First-principles data

* tetragonal yttrium scandium zirconium oxide YSc2ZrO (space group P4/mmm, no. 123): r²SCAN formation energy -1.17 eV/atom
* tetragonal intermetallic FeBi2 (space group I4/mcm, no. 140): HSE (remark: doubtful) formation energy 0.22 eV/atom
* orthorhombic manganese indium tin sulfide Mn8InSn3S16 (space group Pmmm, no. 47): r²SCAN formation energy -0.83 eV/atom
* monoclinic AuAsOS (space group P21, no. 4): r²SCAN formation energy -0.55 eV/atom
* tetragonal rubidium thallium chloride Rb4TlCl5 (space group I4/m, no. 87): r²SCAN+rVV10 formation energy -2.06 eV/atom
* Ba3Ga3NbSi2O14 (space group P321): r²SCAN formation energy -2.88 eV/atom
* orthorhombic barium copper americium sulfide BaCuAmS3 (space group Cmcm, no. 63): r²SCAN formation energy -1.79 eV/atom
* tetragonal ZnO (zinc oxide) (space group I4/m, no. 87): r²SCAN formation energy -1.52 eV/atom; vs expt.: ZnO (P63mc): formation enthalpy = -348 kJ/mol (298 K)
* Tl9BiTe6 (space group I4/m): r²SCAN+rVV10 formation energy -0.36 eV/atom
* orthorhombic intermetallic Cu5In (space group Cmmm, no. 65): r²SCAN formation energy 0.02 eV/atom
* tetragonal lanthanum nickel gold germanide La2Ni4AuGe3 (space group P-4m2, no. 115): r²SCAN formation energy -0.61 eV/atom
* triclinic C32H30Mn2N2O10 (space group P-1, no. 2): r²SCAN+rVV10 formation energy -0.36 eV/atom
* cubic intermetallic Zr3Al (space group Pm-3n, no. 223): r²SCAN formation energy -0.26 eV/atom
* orthorhombic lanthanum tungsten oxide La2WO6 (space group P212121, no. 19): r²SCAN+U formation energy -3.25 eV/atom; vs expt.: La2WO6 (phase not stated): formation enthalpy = -2807 kJ/mol, or -3.233 eV/atom
* tetragonal Pr3Si6N11 (space group P4bm, no. 100): r²SCAN formation energy -1.49 eV/atom
* triclinic CuS2C2O6F6 (space group P-1, no. 2): r²SCAN+D3(BJ) formation energy -1.45 eV/atom
* monoclinic niobium silicide Nb5Si2 (space group C2/c, no. 15): r²SCAN formation energy -0.38 eV/atom
* orthorhombic strontium zinc oxide Sr2ZnO3 (space group Immm, no. 71): r²SCAN formation energy -2.46 eV/atom
* FeW6O12 (space group R3): r²SCAN formation energy -1.94 eV/atom
* InS (space group Fmm2): r²SCAN+D3(BJ) formation energy -0.76 eV/atom; vs expt.: InS (Pnnm): formation enthalpy = -138.1 kJ/mol (298.15 K)
* Ca2La3Sn4 (space group P21/c): r²SCAN formation energy -0.81 eV/atom
* PtCu3 (space group Pm-3m): rev-vdW-DF2 formation energy -0.14 eV/atom; vs expt.: formation enthalpy = -43.19 kJ/mol (powder, direct synthesis calorimetry)
* cubic intermetallic CrMn2Ni (space group Fm-3m, no. 225): GGA-PBEsol (remark: doubtful) formation energy 0.06 eV/atom
* CaFeSi2O6 (space group C2/c): revTPSS formation energy -2.55 eV/atom; vs expt.: formation enthalpy = -2838.8 kJ/mol (hedenbergite, 298.15 K)